When Na<sub>2</sub>TiAs<sub>2</sub> [Ibam] is calculated with r2SCAN+rVV10 (remark: without LO-TO splitting), the ω<sub>max</sub>(Γ) is 398 cm^-1. When Pd<sub>2</sub>Cu<sub>2</sub>InSnBi<sub>2</sub> [P3m1] (1 + 1 superlattice) is calculated with r²SCAN, the ρ<sub>calc</sub> is 9.953 g/cc, the mean nearest-neighbor separation is 2.689 Å, the lattice parameter along the a axis is 4.216 Å, the unit cell dimension c is 10.74 Å, the mean interatomic distance between tin and its 6 nearest neighbouring atoms is 2.763 Å and the mean interatomic distance between indium and its 6 nearest neighbouring atoms is 2.764 Å. When Tc2Be [I4/mmm] is calculated with r²SCAN, the net spin moment is 0.00 μ_B/atom. We ran r²SCAN on ScPtAs [F-43m] and found that its ΔE<sub>f</sub> is -1.25 eV atom⁻¹. We ran HSE06@PBE on a sheet of GeBi<sub>2</sub>Te<sub>4</sub> (two layers, parallel, Te over a deeper Te) and found that its calculated minimum direct band gap is 0.960 eV. We ran r2SCAN+rVV10 on Cu<sub>2</sub>GaAlSe<sub>4</sub> [I-4] and found that its calculated energy band gap is 1.01 eV. Experimentally, CuAl0.5Ga0.5Se2 (alloy) has a band gap of 2.21 eV (single crystal, 10 K, from A exciton series, wavelength-modulated reflectivity). When Na<sub>2</sub>TiO<sub>3</sub> [Imm2] is calculated with HSE06, of the electrons alone, at long wavelengths, the birefringence δ is 0.253 and the refractive index is 1.772. When BaSi [Cmcm] (on the lattice of SrSi) is calculated with PBEsol, the average band velocity magnitude at E<sub>F</sub> is 2.950 10⁵ m/s, the Drude ħω_p (rms average over x, y and z) is 1.794 eV and the orientationally averaged ρλ figure of merit is 75.46 10⁻¹⁶ Ω m². We ran r²SCAN on MgPdCd [P-3m1] and found that its B<sub>0</sub> is 91 GPa. When Ca<sub>5</sub>Ni<sub>2</sub>Pb [I4/mcm] (no spin) is calculated with r²SCAN, the ρ<sub>calc</sub> is 3.97 g/cc, the cohesive energy per atom is 3.10 eV atom⁻¹ and the DOS at the Fermi level is 0.54 per eV per atom. We ran r2SCAN, from the optical spectrum on SrPdGa<sub>3</sub> [Cmcm] and found that its free-carrier plasma energy is 4.11 eV. We ran PBE on Be<sub>2</sub>ZnCdSe<sub>3</sub>Te [Pmm2] and found that its B<sub>0</sub> is 57 GPa. When GeCN<sub>2</sub> [R-3m] is calculated with r2SCAN+D4, the electron effective mass is 0.48 m_0. When Nd3AgSiS7 [P63] is calculated with r2SCAN, of the electrons alone, at long wavelengths, the birefringence δ is 0.032 and the refractive index is 2.613. When TiNbGe<sub>4</sub> [F222] is calculated with PBE, the cell volume per atom is 16.5 A^3/atom. We ran r2SCAN+rVV10 on CuGaSnSe<sub>4</sub> [I-4] and found that its ρ<sub>calc</sub> is 5.46 g/cc and its cohesive energy per atom is 3.56 eV atom⁻¹. In experiments on CuGaSnSe4 (tetragonal), the density is 5.49 g/cm³ (experimental). We ran r2SCAN+rVV10 on the (100) facet of NaCl-type ThGe and found that its γ<sub>surf</sub> is 1.11 J/m2. We ran r2SCAN, averaged at 300 K on MgZnSi<sub>2</sub>O<sub>6</sub> [Pbca] and found that its mean hole effective mass m<sub>h</sub>* is 8.25 m_0. When La<sub>2</sub>IrIn<sub>8</sub> [P4/mmm] is calculated with r²SCAN, the cell volume per atom is 25.2 A^3/atom. Experiment gives it a volume of 24.79 Å³/atom (293 K, diffraction). When wurtzite CdTe (at 1.5 GPa) is calculated with PBEsol, the elastic stiffness c33 is 78.39 GPa, the elastic stiffness c44 is 10.69 GPa, the Poisson's ratio (Hill) is 0.378, the polycrystalline P-wave velocity is 3.303 km/s, the speed of sound (shear waves, polycrystal) is 1.464 km/s and the elastic-constant Debye temperature T<sub>D</sub> is 153.1 K. Experimentally, CdTe (F-43m) at ambient pressure has a Poisson's ratio of 0.4. Experimentally, CdTe (phase not stated) at ambient pressure has a Debye temperature of 158 K (low-temperature limit). Experimentally, CdTe (zincblende, F-43m) at ambient pressure has a longitudinal speed of sound of 3.4 km/s (300 K) and a transverse speed of sound of 1.7 km/s (300 K). When Ca<sub>3</sub>Cu<sub>2</sub>O<sub>4</sub>Cl<sub>2</sub> [I4/mmm] is calculated with r²SCAN, the photon-energy span of the optically clear window above the lowest-lying plasmon mode is 0.00 eV, the bandwidth of hyperbolic dispersion is 1.17 eV, the C* is 14, the CIE 1976 lightness (L*) is 37, the a* is 13 and the b* color value (+ yellow, − blue) is 4. When hcp Ag [P6<sub>3</sub>/mmc] (+1% biaxial strain in the (0001) plane, other dimensions held) is calculated with PBEsol, the resistivity ρ at 300 K is 2.2 μΩ cm. Experiment gives unstrained Ag (Fm-3m) a resistivity of 1.62 μΩ cm (300 K, conductivity). We ran HSE06 on Pt2SeS [P-4m2] and found that its calculated energy band gap is 1.37 eV. When Si<sub>7</sub>As [P-43m] is calculated with r²SCAN, the ΔE<sub>f</sub> is 0.07 eV atom⁻¹.